Simulation summary

## Si2TaTi [No. 38]
DFT (PBEsol) results
remark: without LO-TO splitting
highest zone-center phonon frequency: 466 cm⁻¹

## UFeS3 [Cmcm], +2.4% uniaxial strain along [001], other dimensions held
OFR2 results
net magnetic moment: 0.40 μB per atom

## tetragonal Ca2ZnN2(001) grown on cubic YN(100)
r2SCAN+rVV10 results
work of separation: 2.20 J/m²
shortest distance across: 2.39 Å
interface dipole: -1.87 eV

## Al2O12Se3 [No. 148]
HSE06 hybrid DFT results
calculated least direct gap: 5.69 eV
calculated band gap with spin-orbit coupling: 5.69 eV

## wurtzite CdS
OFR2 results
isotropic shear modulus: 16.2 GPa
isotropic Young's modulus: 44.6 GPa
isotropic Poisson's ratio: 0.379
elastic constant C11: 85.0 GPa
elastic constant C12: 53.8 GPa
elastic constant C13: 46.0 GPa
measured: shear modulus 15 GPa, Young's modulus 42 GPa (hexagonal, polycrystal, 293 K), Poisson's ratio 0.38 (hexagonal, 293 K, polycrystal average from single-crystal data), C11 90.7 GPa, C12 54.6 GPa (hexagonal, single crystal, 298 K), C13 47.3 GPa (greenockite, single crystal, 298 K)

## As2CaI8 [No. 2]
r2SCAN+rVV10 results
mean Bader charge (Ca): 1.50 e
mean Bader charge (As): 0.60 e
mean Bader charge (I): -0.34 e

## NbPd2Zn [No. 69], using the VPd2Zn cell parameters
MACE-MPA-0 (machine-learned potential) results
highest zone-centre vibration of the computed cell: 256.1 cm⁻¹

## BaMgPt2Si2 [No. 164]
r2SCAN meta-GGA results
quadrupole coupling size (Mg): 4.53 MHz
highest NQR line (Mg): 1.36 MHz
field gradient Vzz (Si): 3.32 ×10²¹ V/m²
field gradient's asymmetry (Si): 0.00